Simulation summary

AM05 run on Na2F in P-3m1 finished: D(E) averaged from about 0.2 eV below to about 0.2 eV above EF = 0.156 states/eV per atom, ⟨vF⟩ = 8.281 10⁵ m/s
r2SCAN run on Ti2HfCN2 in P3m1, no. 156 finished: D(E) averaged from about 0.2 eV below to about 0.2 eV above EF = 0.353 states/eV per atom
optB88-vdW run on ZrWSi2 in P-6m2 finished: D(E) averaged from about 0.2 eV below to about 0.2 eV above EF = 0.776 states/eV per atom, ⟨vF⟩ = 4.004 10⁵ m/s
LDA run on Re4KRbAs4 in C2/m, no. 12, under biaxial strain of +0.5% in the (010) plane finished: D(E) averaged from about 0.2 eV below to about 0.2 eV above EF = 0.513 states/eV per atom
rev-vdW-DF2 run on PdTeSe in P3m1, (11-20) surface, 5.9 Å film finished: D(E) averaged from about 0.2 eV below to about 0.2 eV above EF = 0.335 states/eV per atom
PBEsol run on fcc iridium, at 7.5 GPa finished: D(E) averaged from about 0.2 eV below to about 0.2 eV above EF = 0.866 states/eV per atom, ⟨vF⟩ = 8.235 10⁵ m/s, free-carrier plasma energy averaged over all directions = 10.94 eV, ρ × λ (directional average) = 3.630 10⁻¹⁶ Ω m² [expt.: Ir (Fm-3m): product of resistivity and mean free path 3.8 10⁻¹⁶ Ω m² (film, 295 K, by Fuchs' model, Fuchs-Sondheimer fit of resistivity against thickness)]
r2SCAN run on ω-titanium, [1-100] axis strained by +1%, remaining dimensions unchanged finished: D(E) averaged from about 0.2 eV below to about 0.2 eV above EF = 0.793 states/eV per atom, ⟨vF⟩ = 2.140 10⁵ m/s, free-carrier plasma energy averaged over all directions = 2.596 eV, ρ × λ (directional average) = 20.97 10⁻¹⁶ Ω m², strain energy per atom = 1.083 meV/atom, uniaxial stress σ (positive in tension) = 2.080 GPa [expt.: unstrained Ti (P63/mmc): plasma energy 2.52 eV (Drude fit by eye to infrared optical constants)]
PBE run on CuPtWTi in P4mm, no. 99 finished: D(E) averaged from about 0.2 eV below to about 0.2 eV above EF = 1.019 states/eV per atom, ⟨vF⟩ = 2.124 10⁵ m/s
PBEsol run on AuCu3-type ScIn3 in Pm-3m, on the lattice of YIn3 finished: D(E) averaged from about 0.2 eV below to about 0.2 eV above EF = 0.500 states/eV per atom, ⟨vF⟩ = 6.305 10⁵ m/s
PBE run on TiWRuCo in P4mm finished: D(E) averaged from about 0.2 eV below to about 0.2 eV above EF = 0.752 states/eV per atom, ⟨vF⟩ = 3.334 10⁵ m/s, degree of spin polarisation around EF = -11.49 %, maximum local spin moment = 0.836 Bohr magnetons, free-carrier plasma energy averaged over all directions = 4.582 eV, in-plane Drude plasma frequency = 4.880 eV
PBE run on hexagonal diamond tin (remark: doubtful) finished: D(E) averaged from about 0.2 eV below to about 0.2 eV above EF = 0.051 states/eV per atom
PBEsol run on TaN, (11-20) film, about 7 Å thick, with W for the outermost Ta finished: D(E) averaged from about 0.2 eV below to about 0.2 eV above EF = 0.507 states/eV per atom
RPBE run on CdI2-type palladium ditelluride finished: D(E) averaged from about 0.2 eV below to about 0.2 eV above EF = 0.492 states/eV per atom, ⟨vF⟩ = 6.126 10⁵ m/s
LDA run on rock-salt ZrN in Fm-3m, at 16 GPa finished: D(E) averaged from about 0.2 eV below to about 0.2 eV above EF = 0.307 states/eV per atom, ⟨vF⟩ = 10.85 10⁵ m/s, free-carrier plasma energy averaged over all directions = 9.274 eV, ρ × λ (directional average) = 6.348 10⁻¹⁶ Ω m² [expt.: ZrN (Fm-3m): plasma energy 8.07 eV (film, 295 K, Drude-Lorentz fit to published optical spectra)]
PBE run on RuNb2C in P6_3/mmc, no. 194 finished: D(E) averaged from about 0.2 eV below to about 0.2 eV above EF = 0.624 states/eV per atom
PBEsol run on gamma-titanium aluminide (110), thickness t = 16.0 Å finished: D(E) averaged from about 0.2 eV below to about 0.2 eV above EF = 1.006 states/eV per atom
PBEsol run on AlIrTi2 in P4/mmm, no. 123 finished: D(E) averaged from about 0.2 eV below to about 0.2 eV above EF = 1.010 states/eV per atom, ⟨vF⟩ = 3.105 10⁵ m/s
LDA run on B2 LaMg in Pm-3m, no. 221 finished: D(E) averaged from about 0.2 eV below to about 0.2 eV above EF = 0.944 states/eV per atom, ⟨vF⟩ = 3.988 10⁵ m/s, free-carrier plasma energy averaged over all directions = 4.067 eV, ρ × λ (directional average) = 13.44 10⁻¹⁶ Ω m²
PBE run on CuAu in P4/mmm, no. 123, lattice fixed to that of NiCu finished: D(E) averaged from about 0.2 eV below to about 0.2 eV above EF = 0.206 states/eV per atom, ⟨vF⟩ = 12.77 10⁵ m/s, free-carrier plasma energy averaged over all directions = 8.871 eV, in-plane Drude plasma frequency = 8.472 eV, c-axis Drude plasma frequency = 9.621 eV, ρ × λ (directional average) = 8.156 10⁻¹⁶ Ω m²
r2SCAN run on ScFeLa2O6 in P4/mmm, no. 123, at 10 GPa finished: D(E) averaged from about 0.2 eV below to about 0.2 eV above EF = 0.185 states/eV per atom, degree of spin polarisation around EF = -46.62 %
PBEsol run on W2TaTi in P4/mmm, no. 123 finished: D(E) averaged from about 0.2 eV below to about 0.2 eV above EF = 1.192 states/eV per atom, ⟨vF⟩ = 4.914 10⁵ m/s, Voigt–Reuss–Hill shear modulus = 66.40 GPa, Hill-averaged Young's modulus = 181.9 GPa, c11 = 324.6 GPa, c12 = 181.3 GPa
LDA run on epsilon-titanium hydride in I4/mmm, no. 139 finished: D(E) averaged from about 0.2 eV below to about 0.2 eV above EF = 0.404 states/eV per atom
LDA run on NiPtCoFe (110) in P4mm, no. 99, thickness t = 7.3 Å (remark: doubtful) finished: D(E) averaged from about 0.2 eV below to about 0.2 eV above EF = 1.201 states/eV per atom, maximum local spin moment = 2.839 Bohr magnetons
WC run on Pd2V in Immm, no. 71 finished: D(E) averaged from about 0.2 eV below to about 0.2 eV above EF = 0.820 states/eV per atom, ⟨vF⟩ = 4.055 10⁵ m/s